Computed values

r2SCAN+rVV10 predicts that the R-3m Sb(0001)/Im-3m Mo(110) interface, coincidence cell 2 has a work of separation of 1.82 J/m², a shortest distance across of 2.75 Å and a contact potential of -0.332 eV. HSE06+SOC predicts that electrons in Tl3NbS4 in I-43m has a highest power factor over relaxation time (300 K) of 6.4 ×10¹⁰ W/(m K² s), a highest power factor over relaxation time (600 K) of 20 ×10¹⁰ W/(m K² s) and a highest power factor over relaxation time (900 K) of 35 ×10¹⁰ W/(m K² s). r2SCAN gives hexagonal Li<sub>9</sub>Mg<sub>3</sub>(PO<sub>4</sub>)<sub>4</sub>F<sub>3</sub> in P6<sub>3</sub> an energy above hull of 8 meV/atom, a cohesive energy of 5.11 eV/atom and a density of 2.76 g/cm³. r2SCAN predicts that monoclinic Fe<sub>6</sub>Ge<sub>5</sub> in C2/m has a magnetisation of 1.02 T and a spin polarisation at Fermi level of -28 %. r2SCAN+rVV10 predicts that orthorhombic GeS<sub>2</sub> in Fdd2 (for T = 300 K) has a median speed (heat carriers along the best direction) of 1.5 km/s and a median lifetime (heat carriers along the best direction) of 7.3 ps. PBE0 gives Gd2CuO4 in I4/mmm a calculated band gap of 3.2 eV. Measurements on Gd2CuO4 (I4/mmm) find a band gap of 1.41 eV (powder, diffuse reflectance). r2SCAN gives C<sub>38</sub>B<sub>34</sub>Si<sub>28</sub> glass (density 2.035 g/cm³) (remark: a learned potential made the glass) a static dielectric constant of 14.187. r2SCAN gives Sr3Cu2Sc2O5S2 in I4/mmm (remark: has imaginary modes) a most imaginary phonon frequency of -60 cm-1, a highest phonon frequency of 805 cm-1 and a highest longitudinal phonon frequency at gamma of 805 cm-1. r2SCAN gives monoclinic Ga<sub>5</sub>Al<sub>7</sub> in C2/m a mean Bader basin volume (Ga) of 18.8 Å³ and a mean Bader basin volume (Al) of 14.9 Å³. DD-RSH-CAM gives P on Si's site in Ru2HfSi in Fm-3m (remark: further charges may be stable) a transition level above valence band (+1/0) of 0.64 eV and a transition level below conduction band (+1/0) of 0.00 eV. HSE06+SOC predicts that positive charge carriers (holes) in orthorhombic Na<sub>3</sub>NpO<sub>4</sub>(OH)<sub>2</sub> in Fdd2 has a Seebeck coefficient at 300 K (doping 1e+18 per cm³) of 670 μV/K, a Seebeck coefficient at 300 K (doping 1e+19 per cm³) of 472 μV/K, a Seebeck coefficient at 300 K (doping 1e+20 per cm³) of 276 μV/K and a Seebeck coefficient at 300 K (doping 1e+21 per cm³) of 90 μV/K. r2SCAN predicts that tetragonal LaNiAuSn<sub>2</sub> in P4/nmm has a field gradient Vzz (La) of 2.01 ×10²¹ V/m², a quadrupole coupling size (La) of 10.0 MHz, a highest NQR line (La) of 2.15 MHz and a field gradient Vzz (Ni) of -1.25 ×10²¹ V/m².